Calculated properties

According to rev-vdW-DF2, SrRhSi3 (I4mm) has a D(E) averaged from about 0.2 eV below to about 0.2 eV above E_F of 0.366 states/eV per atom.

According to HSE06+D3, Al2Te5 (P-1) has an a-axis length of 13.96 Å, a unit-cell edge length b of 4.144 Å, a c of 10.04 Å, a mass per unit volume of 4.976 g/cm^3, an average nearest-neighbor distance of 2.653 Å and an average distance d_avg from Al to the 4 nearest atoms of 2.644 Å.

According to DFT (r2SCAN), K2ZrWN4 (I-4) has a K 3p orbital occupancy per atom of 6.0, a mean energy of the filled potassium 3p states measured from the valence band edge of -13.33 eV, a Zr 4d orbital occupancy per atom of 2.2, a mean energy of the filled zirconium 4d states measured from the valence band edge of -2.46 eV, a W 5d orbital occupancy per atom of 3.5 and a mean energy of the filled tungsten 5d states measured from the valence band edge of -3.35 eV.

According to DFT (PBEsol), MnFeGe (P63/mmc) (at 3 GPa) has a magnetic moment per atom of 0.89 μB/atom.

According to r2SCAN + SOC, MnPdRhS4 (Imma) has a Rh orbital moment for magnetization along the a axis of -0.003 μ_B.

According to DFT (r2SCAN), BiAlAsO6 (P-31c) has an average Bader volume of Bi of 15.4 Å3, an average Bader volume of Al of 3.1 Å3, an average Bader volume of As of 5.8 Å3 and an average Bader volume of O of 12.5 Å3.

At the DFT (r2SCAN) level, La2RuAl3 (R-3m) shows an average Bader volume of La of 22.1 Å3, an average Bader volume of Ru of 26.3 Å3 and an average Bader volume of Al of 18.2 Å3.

As measured, Cs2AgNbSe4 (Fddd) has a volume of 34.89 Å³/atom (diffraction). At the r2SCAN+rVV10 level, Cs2AgNbSe4 (Fddd) shows a volume of 34.5 Å^3/atom.

According to r2SCAN+rVV10, K2CuNbSe4 (Fddd) (remark: without LO-TO splitting) has a highest phonon wavenumber at q = 0 (without LO–TO splitting) of 329 1/cm.

At the DFT (LDA) level, CaCd2C3N6 (C2/m) shows a bulk modulus B_0 of 101 GPa.

At the hybrid DFT (HSE06) level, Ca2PtGaO6 (R-3) (at p = 4 GPa) shows a computed energy band gap of 0.00 eV.

At the hybrid DFT (HSE06) level, TaVN2 (P-6) (remark: doubtful: it includes the strain energy of another functional's geometry) shows a ΔE_f of -1.22 eV/atom.

At the DFT (r2SCAN) level, RbTl2PuF6 (P2_1/c) shows a magnetisation μ_0M of 0.27 T.

At the DFT (r2SCAN) level, LaMg2CrN4 (Pmn2_1) shows an electron DOS mass m_de of 4.0 m_0, a N_c at 300 K of 2e+20 cm⁻³, an E(next same-spin CB) − E(lowest CB) of 0.00 eV, a spin splitting between the conduction band edges of 0.79 eV, a hole effective mass m_p* of 4.2 m_0 and a hole DOS mass m_dh of 6.6 m_0.

According to r2SCAN+rVV10, C15H8Cl5NO (P-1) has a modulus of the nitrogen nuclear quadrupole coupling e²Qq/h of 4.01 MHz and a highest ν_NQR(N) of 3.10 MHz.

According to r2SCAN on a learned potential's paths, Pb migration by the vacancy mechanism in Pb3Ga3Ge2SbO14 (P321) (charge: 2, path: the easiest) has a migration barrier of 1.78 eV.

According to DFT (r2SCAN), a-Al2O3 covered by Sr (remark: a learned potential made the glass) has a workfunction of the detached gate metal of 2.54 eV.

At the r2SCAN+rVV10 level, C13H24OS2 (P21) shows an E above hull of 85 meV atom⁻¹, a cohesive energy of 4.30 eV/atom and a mass per unit volume of 1.32 g/cm^3.

According to r2SCAN+U+rVV10, NiRuCl6 (P-31c) has a volume of 22.2 Å^3/atom.

At the r2SCAN+rVV10 level, La2CoGaBi (P4/mmm) shows a DOS(E_F) (with SOC) of 0.44 per eV per atom.

According to DFT (r2SCAN), La6Zn5Al (Cmmm) has an Al 3p orbital occupancy per atom of 2.1 and a barycentre of the filled part of the Al 3p band referenced to the Fermi energy of -1.38 eV.

According to DFT (r2SCAN), iron tetraphosphide (C222_1) has a √⟨u_a²⟩ of Fe at 298 K of 0.051 Å, a root mean square displacement (RMSD) of Fe along the crystallographic b axis at 298 K of 0.049 Å, an rms thermal displacement of Fe atoms parallel to c at 298 K of 0.052 Å, a √⟨u_a²⟩ of P at 298 K of 0.057 Å, a root mean square displacement (RMSD) of P along the crystallographic b axis at 298 K of 0.061 Å and an rms thermal displacement of P atoms parallel to c at 298 K of 0.061 Å.

At the r2SCAN+rVV10 level, C7H13CoN12 (P-1) shows a distance between the nearest nitrogen and hydrogen atoms of 1.02 Å, a distance between the nearest carbon and hydrogen atoms of 1.08 Å, a nearest-neighbour N–N distance of 1.15 Å, a distance between the nearest carbon and nitrogen atoms of 1.34 Å and a distance between the nearest cobalt and nitrogen atoms of 1.94 Å.

According to DFT (PBEsol), Sc2SeP (R-3m) (remark: doubtful) has an out-of-plane (c-axis) ρλ product of 22.98 10⁻¹⁶ Ω m².